Calculated properties

Calculations on NbSe₂Br₂ (space group C2/m) with HSE06+D3 yield a volume per atom of 24.1 Å3/atom. As measured, it has a volume of 25.58 Å³/atom (293 K, diffraction). With DFT-r2SCAN, we obtain for PrPd4Ag5 (space group P4/mmm) a volume per atom of 17.5 Å3/atom. Calculations on B20 PtAl (space group P2₁3) with PET-OMat-S (machine-learned potential) yield a volume per atom of 14.8 Å3/atom. With MS2, we obtain for zinc telluride a volume per atom of 27.9 Å3/atom. As measured, it has a volume of 28.22 Å³/atom (diffraction).